{"compound": "C10H19Br2N3", "space_group": "P21", "method": "r²SCAN+rVV10", "electron effective mass along a [m_0]": 2.0, "me*[010] [m_0]": 21}
{"compound": "W4C2SiGe", "space_group": "No. 187", "method": "PBEsol", "lowest ω_opt(Γ) (< 0 if imaginary) [cm⁻¹]": 57.55}
{"compound": "SrMg5P4(11-20) surface", "space_group": "No. 164", "system": "t_film = 8.4 Å", "method": "HLE16", "CBM depth below vacuum [eV]": 2.99}
{"compound": "YZr2Pd9", "space_group": "No. 123", "method": "r2SCAN", "Im ε_inter at ħω = 3 eV": 18, "Im ε_inter at ħω = 5 eV": 9.2}
{"compound": "Cs3K2NaI6", "space_group": "C2/m", "method": "r²SCAN+rVV10", "calculated direct gap Eg^dir [eV]": 4.30, "calculated Eg^SOC [eV]": 4.00}
{"compound": "LuNi3Si2", "space_group": "No. 191", "system": "+1% (0001) biaxial strain", "method": "r2SCAN", "calculated band gap Eg [eV]": 0.00}
{"compound": "Ag4Sc4CdIn3Al4", "space_group": "Immm", "method": "PET-MAD-S 1.6 (machine-learned potential)", "cell volume per atom [A^3/atom]": 19.3}
{"compound": "K2NaHgF6", "space_group": "No. 14", "method": "r2SCAN", "cell volume per atom [A^3/atom]": 16.1}
{"compound": "Zr3Rh2PtZn3", "space_group": "P-62m", "method": "r2SCAN", "formation energy [eV/atom]": -0.75}
{"compound": "wurtzite gallium(III) nitride", "system": "defect pair of aluminum replacing gallium and a beryllium interstitial defect", "method": "HSE06", "remark": "shallow levels aren't counted", "stable charge state for all Fermi levels in the gap [e]": 2}
{"compound": "Hf4AlAs", "space_group": "No. 97", "method": "r2SCAN", "orbital-resolved DOS at EF for Hf 5d (eV⁻¹ per Hf atom)": 0.42, "orbital-resolved DOS at EF for Al 3p (eV⁻¹ per Al atom)": 0.13, "orbital-resolved DOS at EF for As 4s (eV⁻¹ per As atom)": 0.007, "orbital-resolved DOS at EF for As 4p (eV⁻¹ per As atom)": 0.038}
{"compound": "Sr2ZrNbO6", "space_group": "Pm", "system": "on the lattice of Sr2ZrTiO6", "method": "PBEsol+DMFT", "largest screened d-shell local moment in the paramagnetic phase [μ_B]": 0.852, "maximum short-time (τ = 0) d-shell moment [μ_B]": 1.522}
{"compound": "BiInTeO6", "space_group": "P-31c", "method": "r2SCAN", "number of 5p electrons per indium atom in filled states": 0.7, "occupied In 5p band centre relative to the VBM [eV]": -3.85, "number of 5s electrons per tellurium atom in filled states": 0.7, "occupied Te 5s band centre relative to the VBM [eV]": -9.83, "number of 5p electrons per tellurium atom in filled states": 1.3, "occupied Te 5p band centre relative to the VBM [eV]": -5.64}
{"compound": "C6O2N4F6", "space_group": "P21/c", "method": "r²SCAN+rVV10", "ρ [g/cm^3]": 2.19, "energy above the lowest-energy combination of other phases [meV atom⁻¹]": 340, "cohesive energy per atom [eV/atom]": 5.00}
{"compound": "Ti2MnCu", "space_group": "No. 225", "method": "r2SCAN", "total magnetic moment per atom [μ_B/atom]": 0.00}
{"compound": "ramsdellite titania", "method": "GFN1-xTB (tight binding)", "cell volume per atom [A^3/atom]": 9.8, "experiment": "volume 11.43 Å³/atom (diffraction)"}
{"compound": "CaAl2Si2-type BaCd2As2", "system": "positive charge carriers (holes)", "method": "r²SCAN with spin–orbit coupling", "remark": "The undoped crystal's own electrons and holes change the coefficient by 10 μV/K or more up to 10¹⁹ per cm³ at 900 K, and the second set's often at heavier doping and lower temperature too. Those values hang on the gap, and on giving electrons and holes the same relaxation time. r2SCAN usually makes a gap too narrow. HSE06 gives these bands a gap of 0.88 eV", "S (600 K, doping 1e+18 cm⁻³) [μV K⁻¹]": 522, "S (600 K, doping 1e+19 cm⁻³) [μV K⁻¹]": 335, "S (600 K, doping 1e+20 cm⁻³) [μV K⁻¹]": 172, "S (600 K, doping 1e+21 cm⁻³) [μV K⁻¹]": 75}
{"compound": "Bi25GaO39", "space_group": "P1", "system": "interstitial Bi", "method": "DD-RSH-CAM", "(+3/+1) transition level above the valence band [eV]": 3.06, "(+3/+1) transition level below the conduction band [eV]": 0.99}
{"compound": "HfZrNiRh", "space_group": "No. 216", "method": "r2SCAN", "density of states at the Fermi energy including spin-orbit interaction [per eV per atom]": 0.87, "E_coh with spin-orbit coupling [eV/atom]": 5.94}
{"compound": "Fr2Na3Br5", "space_group": "C2/m", "method": "r²SCAN+rVV10", "Fr-site Vzz [×10²¹ V/m²]": -7.90, "asymmetry parameter of the electric field gradient at Fr": 0.03}
{"compound": "cubic scandium(III) oxide", "space_group": "No. 206", "system": "defect pair of aluminum replacing scandium and the scandium vacancy", "method": "HSE06", "remark": "the host may rearrange around Al_Sc–v_Sc(+2); the host may rearrange around v_Sc(+2); a lower state of v_Sc(+2) may be missing", "binding energy Eb ((Al_Sc–V_Sc)^+2 from Al_Sc^0 + V_Sc^+2, > 0 is attractive) [eV]": 0.60}
{"compound": "HfPdSi", "space_group": "Pnma", "method": "r2SCAN", "bare plasma frequency ωpl [eV]": 1.05, "√⟨v_F²⟩ [×10⁵ m/s]": 3.69, "ρ0 × λ [×10⁻¹⁶ Ω m²]": 169, "minimum unscreened plasma frequency [eV]": 0.87, "ħω_p (max) [eV]": 1.25, "ρ0λ along the best axis [×10⁻¹⁶ Ω m²]": 125}
{"compound": "Tl2DyScS4", "space_group": "No. 10", "method": "r2SCAN", "conduction-band density-of-states effective mass [m_0]": 0.81, "effective density of states in the conduction band at room temperature [per cm³]": 1.8e+19, "gap to the next-higher conduction band [eV]": 0.16, "hole mass [m_0]": 0.37, "valence-band density-of-states effective mass [m_0]": 0.44, "effective density of states in the valence band at room temperature [per cm³]": 7.4e+18}
{"compound": "VO2", "space_group": "I41/a", "system": "on the lattice of NbO2", "method": "r²SCAN+D3(BJ)", "remark": "doubtful: differences from other cells or methods may come from unequal k-meshes, smearings or other settings", "largest atomic spin magnetic moment [μ_B]": 0.903}
{"compound": "CsPF6 (cesium hexafluorophosphate)", "space_group": "No. 148", "method": "r2SCAN", "r2SCAN band gap without spin-orbit coupling [eV]": 8.58}
{"compound": "K3F2Br", "space_group": "No. 71", "system": "uniaxial strain ε = +4.5% along [100]", "method": "SG4", "lowest ω_opt(Γ) (< 0 if imaginary) [cm⁻¹]": 41.86, "direction-averaged optical dielectric constant": 2.196, "mean long-wavelength refractive index": 1.482}
{"compound": "MgGeN2", "space_group": "I-42d", "system": "O on N's site", "method": "r²SCAN with HSE06 band edges", "remark": "further charges may be stable", "unpaired electron count at charge +1": 0.00, "unpaired electron count at charge 0": 1}
{"compound": "Eu2Pt4AlSi3", "space_group": "No. 115", "method": "r2SCAN", "density of states at the Fermi energy including spin-orbit interaction [per eV per atom]": 0.96}
{"compound": "NaCa3MgFeSi4O14", "space_group": "P1", "method": "r²SCAN+U", "magnetisation μ0M [T]": 0.19}
{"compound": "NiSbO4", "space_group": "No. 74", "method": "HSE06", "max. abs. magnetic moment per Ni atom (within atomic spheres) [μ_B]": 0.90}
{"compound": "RbBrCl2", "space_group": "No. 166", "method": "HSE06", "lowest ω_opt(Γ) (< 0 if imaginary) [cm⁻¹]": 44.04}
{"compound": "K2Mo3O10 (potassium trimolybdate)", "space_group": "No. 15", "method": "r2SCAN", "conduction-band effective mass [m_0]": 12.00}